DFT results

r²SCAN+rVV10 run on Sn3TeSe6 in P2_1/m finished: modulus of rigidity (G) = 12.6 GPa, Young modulus = 33.0 GPa, negative ratio of transverse to axial strain = 0.30, theoretical density = 5.69 g/cc, K = 26.4 GPa, universal anisotropy index A^U = 2.0
r2SCAN run on Li15Pd4 in I-43d finished: modulus of rigidity (G) = 13.6 GPa, Young modulus = 35.6 GPa, negative ratio of transverse to axial strain = 0.30, theoretical density = 2.95 g/cc, K = 30.3 GPa, universal anisotropy index A^U = 0.40
r2SCAN run on Ba2Sc2(B2O5)(BO3)2 in C2/c finished: modulus of rigidity (G) = 38 GPa, Young modulus = 102 GPa
r2SCAN run on Zn4OF6 in P6_3mc finished: modulus of rigidity (G) = 34.4 GPa, Young modulus = 95.0 GPa, negative ratio of transverse to axial strain = 0.38, theoretical density = 5.72 g/cc, K = 132 GPa, universal anisotropy index A^U = 0.32
r2SCAN run on CaGe3Se4 in Pm finished: modulus of rigidity (G) = 19.8 GPa, Young modulus = 50.3 GPa, negative ratio of transverse to axial strain = 0.27, theoretical density = 4.81 g/cc, K = 35.2 GPa, universal anisotropy index A^U = 3.3
r2SCAN run on SrLa2Cu6 in P6/mmm finished: modulus of rigidity (G) = 16.3 GPa, Young modulus = 45.2 GPa, negative ratio of transverse to axial strain = 0.38, theoretical density = 6.54 g/cc, K = 62.1 GPa, universal anisotropy index A^U = 0.23
r²SCAN+rVV10 run on gallium bismide in C2/m finished: modulus of rigidity (G) = 9.9 GPa, Young modulus = 28.0 GPa, negative ratio of transverse to axial strain = 0.41, theoretical density = 8.78 g/cc, K = 53.2 GPa, universal anisotropy index A^U = 9.6
r2SCAN run on NaNO2 in Imm2 finished: modulus of rigidity (G) = 13.0 GPa, Young modulus = 34.1 GPa, negative ratio of transverse to axial strain = 0.31, theoretical density = 2.21 g/cc, K = 28.6 GPa, universal anisotropy index A^U = 2.2; vs measured: density 2.17 g/cm³ (orthorhombic, 273 K), bulk modulus 21.9 GPa (single crystal, X-ray diffraction in a diamond anvil cell)
r²SCAN+rVV10 run on NiSc6Br10 in P-1 finished: modulus of rigidity (G) = 20.9 GPa, Young modulus = 50.8 GPa, negative ratio of transverse to axial strain = 0.21, theoretical density = 4.23 g/cc, K = 28.8 GPa, universal anisotropy index A^U = 0.37
r2SCAN run on MgCr3VS8 in R3m finished: modulus of rigidity (G) = 31.5 GPa, Young modulus = 81.5 GPa, negative ratio of transverse to axial strain = 0.29, theoretical density = 3.31 g/cc, K = 65.8 GPa, universal anisotropy index A^U = 0.36
r2SCAN run on Ni2Rh in Cmcm finished: modulus of rigidity (G) = 107 GPa, Young modulus = 276 GPa, negative ratio of transverse to axial strain = 0.30, theoretical density = 10.3 g/cc, K = 228 GPa, universal anisotropy index A^U = 0.72
r2SCAN run on CuSc2InS4 in Cmcm finished: modulus of rigidity (G) = 35.2 GPa, Young modulus = 88.9 GPa, negative ratio of transverse to axial strain = 0.26, theoretical density = 4.08 g/cc, K = 62.1 GPa, universal anisotropy index A^U = 0.24
r2SCAN run on HfNbONS2 in P2_1 finished: modulus of rigidity (G) = 66 GPa, Young modulus = 173 GPa
r²SCAN+D4 run on pyrophyllite dehydroxylate (Al2Si4O11) finished: modulus of rigidity (G) = 37 GPa, Young modulus = 90 GPa
r2SCAN run on strontium metaphosphate in P2_1/c finished: modulus of rigidity (G) = 26.5 GPa, Young modulus = 68.0 GPa, negative ratio of transverse to axial strain = 0.28, theoretical density = 3.19 g/cc, K = 51.6 GPa, universal anisotropy index A^U = 0.61; vs measured: SrP2O6 (amorphous): density 3.2 g/cm³
r2SCAN run on La2YNi2 in Cmmm finished: modulus of rigidity (G) = 14.3 GPa, Young modulus = 39.3 GPa, negative ratio of transverse to axial strain = 0.38, theoretical density = 6.43 g/cc, K = 53.4 GPa, universal anisotropy index A^U = 0.71
r2SCAN run on SrPd6Si4 in P-6m2 finished: modulus of rigidity (G) = 47.6 GPa, Young modulus = 129 GPa, negative ratio of transverse to axial strain = 0.36, theoretical density = 8.05 g/cc, K = 153 GPa, universal anisotropy index A^U = 0.15
r2SCAN run on Ca3Si4 in P6_3/m finished: modulus of rigidity (G) = 44.2 GPa, Young modulus = 107 GPa, negative ratio of transverse to axial strain = 0.21, theoretical density = 2.47 g/cc, K = 60.9 GPa, universal anisotropy index A^U = 0.06
r²SCAN+rVV10 run on C2H8Cl2CoN4S2 in Cc finished: modulus of rigidity (G) = 6.9 GPa, Young modulus = 18.0 GPa, negative ratio of transverse to axial strain = 0.31, theoretical density = 1.96 g/cc, K = 13.8 GPa, universal anisotropy index A^U = 1.4
r2SCAN run on Ti4Ru5Ga in P4/mmm finished: modulus of rigidity (G) = 115 GPa, Young modulus = 296 GPa, negative ratio of transverse to axial strain = 0.29, theoretical density = 8.94 g/cc, K = 230 GPa, universal anisotropy index A^U = 0.28
r2SCAN run on V3Mo5 in Im-3m finished: modulus of rigidity (G) = 95.0 GPa, Young modulus = 253 GPa, negative ratio of transverse to axial strain = 0.33, theoretical density = 8.97 g/cc, K = 250 GPa, universal anisotropy index A^U = 0.60
r²SCAN+rVV10 run on boron monoselenide in P-3m1 finished: modulus of rigidity (G) = 33.8 GPa, Young modulus = 82.5 GPa, negative ratio of transverse to axial strain = 0.22, theoretical density = 4.53 g/cc, K = 27.6 GPa, universal anisotropy index A^U = 19
r²SCAN+U run on Ba3MgFe2O9 in P-3m1 finished: modulus of rigidity (G) = 75.6 GPa, Young modulus = 188 GPa, negative ratio of transverse to axial strain = 0.24, theoretical density = 6.11 g/cc, K = 122 GPa, universal anisotropy index A^U = 0.50
r2SCAN run on Zr9TiIn2 in P4/mmm finished: modulus of rigidity (G) = 48.7 GPa, Young modulus = 125 GPa, negative ratio of transverse to axial strain = 0.29, theoretical density = 6.84 g/cc, K = 98.7 GPa, universal anisotropy index A^U = 0.91